formula & space group & system & method & result & measured \\
\hline
GeSb2Se4 & - & sheet, two layers, parallel, Se over Ge & r2SCAN+rVV10 & lattice constant a 3.972 Å; mean distance to the nearest neighbour 2.764 Å; height between the outermost atoms 24.00 Å; spacing of the two layers' centres 13.54 Å & - \\
AgCNSe & Pnnm & - & r2SCAN & lattice constant a 7.268 Å; lattice constant b 11.33 Å; lattice constant c 4.335 Å; density 3.960 g/cm³; mean distance to the nearest neighbour 1.584 Å; shortest distance from N to its first shell of neighbours 1.169 Å & - \\
Sb$_2$O$_5$ & C2/c & - & rev-vdW-DF2 & lattice constant a 12.801 Å; lattice constant b 4.856 Å; lattice constant c 5.486 Å; cell angle β 103.71 degrees & a = 12.65, b = 4.78, c = 5.42 Å (powder, X-ray diffraction, on the paper's own axes) \\
NaP & P212121 & - & HSE06 & lattice constant a 5.595 Å; lattice constant b 6.025 Å; lattice constant c 10.09 Å; density 2.108 g/cm³; mean distance to the nearest neighbour 2.554 Å; shortest distance between two atoms 2.211 Å & a = 5.643, b = 6.038, c = 10.142 Å (diffraction, on the paper's own axes) \\
NaGeCl3 & R3c & - & r2SCAN & lattice constant a 7.183 Å; lattice constant c 20.03 Å; density 2.248 g/cm³; mean distance to the nearest neighbour 2.450 Å; shortest distance from Cl to its first shell of neighbours 2.374 Å; longest distance from Cl to its first shell of neighbours 2.374 Å & - \\
V$_3$BiPb$_3$O$_{12}$ & Cc & - & HSEsol & lattice constant a 10.712 Å; lattice constant b 15.144 Å; lattice constant c 9.270 Å; cell angle β 125.30 degrees & - \\
PbTlI$_3$ & Cmcm & - & HSE06 & lattice constant a 4.694 Å; lattice constant b 15.369 Å; lattice constant c 11.924 Å & a = 4.625, b = 14.885, c = 11.857 Å (diffraction, on the paper's own axes) \\
IrO$_2$ & P4$_2$/mnm & - & r2SCAN & lattice constant a 4.488 Å; lattice constant c 3.161 Å & a = 4.49, c = 3.14 Å (rutile) \\